GGA-PBEsol gives GaCdLi [Pnma] a cell volume per atom of 17 Å3/atom.
GGA-PBE gives Sn₆Fe₆Sc [P6/mmm] a cell volume per atom of 17 Å3/atom.
r²SCAN+U gives Mn₅Ni₃K₄O₁₈ [P1] a theoretical density of 3.78 g/cm^3.
DFT-LDA predicts that B1 lead(II) telluride (remark: without LO-TO splitting) has a maximum zone-center phonon frequency (no LO-TO splitting) of 48 cm^-1. Experiment gives it a highest zone-centre phonon of 31.7 cm⁻¹ (a transverse optical mode, at 300 K).
GGA-PBE predicts that PbHfO3 [Pnma] has a net spin moment of 0.0 Bohr magnetons per atom.
r²SCAN predicts that GaSb, doped with 10^19.38 cm⁻³ Zn, grown at 600 °C with anion share 0.6 and 10^−1 bar of hydrogen, annealed at 400 °C (remark: in holes, at the solubility limit) has a log10 of the maximum achievable doping in cm⁻³ of 20.71.
r²SCAN+U gives Ca2VO4 [P21/c] (remark: the magnetic order is undecided) a net spin moment of 0.1 Bohr magnetons per atom.
PET-OMat-S (machine-learned potential) predicts that Ag₂As₂S₃Te₂Se [Cm] (remark: doubtful: the cell and its end members may not have kept one structure) has an enthalpy of mixing ΔH_mix from the Cm end members Ag₂As₂S₃Te₃ and Ag₂As₂S₃Se₃ of 5.784 meV atom⁻¹.
DFT-LDA predicts that zircon-type scandium orthophosphate has a cell volume per atom of 10 Å3/atom. In experiments on it, the volume is 10.50 Å³/atom (diffraction).
r²SCAN predicts that Au₂BaH [Imm2] has a minimum over directions of the r2SCAN phonon-limited resistivity ρ at room temperature of 15.99 uOhm cm, a ratio of the largest to the smallest principal resistivity calculated with r2SCAN of 3.78, a phonon contribution to the resistivity at 77 K (Ziman formula, r2SCAN meta-GGA) of 4.87 uOhm cm, a phonon-limited (1/ρ)(dρ/dT) at room temperature from r2SCAN of 0.359 % per K, a Drude relaxation time at room temperature (r2SCAN) of 17.2 fs and a r2SCAN plasma frequency of 3.62 eV.
r²SCAN predicts that α-Sn [Fd-3m] has a N(E) within ~0.4 eV of E_F of 0.048 states/eV per atom.
GGA-PBE gives Ga₃AlLi₄O₈ [C2] a mean Al–neighbor distance (4 nearest neighbors) of 1.784 Å and a mean Ga–neighbor distance (4 nearest neighbors) of 1.870 Å.